Experimental results

Task: give the experimental result for C6H2ON2Br2 (P212121, 52 atoms per cell, 200 K, diffraction).
Answer: volume of the unit cell 721 Å³

Task: give the experimental result for Ba6In5N (R-3c, hexagonal axes, 72 atoms per cell, 293 K, diffraction).
Answer: volume of the unit cell 2590 Å³

Q: What volume of the unit cell has been measured for TlAlF4 (tP6, P4/mmm, 6 atoms per cell, 573 K)?
A: 85 Å³.

Q: What volume of the unit cell has been measured for KFeF3 (cubic perovskite, Pm-3m, 5 atoms per cell)?
A: 70 Å³.

Q: What volume of the unit cell has been measured for AuPb2 (CuAl2 type (C16), I4/mcm, Z = 4, X-ray diffraction)?
A: 303 Å³.

Q: What volume of the unit cell has been measured for Ga2Cu (P4/mmm, Z = 1, diffraction)?
A: 47 Å³.

Task: give the experimental result for MoS2 (rhombohedral, R3m, hexagonal axes, 9 atoms per cell).
Answer: volume of the unit cell 160 Å³

Task: give the experimental result for EuS (Fm-3m, Z = 4, powder XRD).
Answer: volume of the unit cell 212 Å³

Q: What volume of the unit cell has been measured for MgSiO3 (R-3, hexagonal axes, Z = 6, single crystal, single-crystal X-ray diffraction)?
A: 262 Å³.

Q: What volume of the unit cell has been measured for Li6NI3 (Fm-3m, Z = 4, powder X-ray diffraction)?
A: 865 Å³.

Q: What volume of the unit cell has been measured for K2P2Pd (Cmcm, 20 atoms per cell, diffraction)?
A: 521 Å³.

Q: What volume of the unit cell has been measured for KBF4 (cubic KClO4 type, F-43m, 24 atoms per cell, high-temperature form, at 300 C)?
A: 383 Å³.

Q: What volume of the unit cell has been measured for Ce2Al15Ru3 (P63/mcm, Z = 4, 293 K, diffraction)?
A: 1360 Å³.

Q: What volume of the unit cell has been measured for Na2Zn2Te3O9 (P63/m, 32 atoms per cell, diffraction)?
A: 586 Å³.

Q: What volume of the unit cell has been measured for URhS3 (Pnma, Z = 4, diffraction)?
A: 367 Å³.

Task: give the experimental result for H6C2SeSBr2 (P21/c, 48 atoms per cell, 100 K, diffraction).
Answer: volume of the unit cell 714 Å³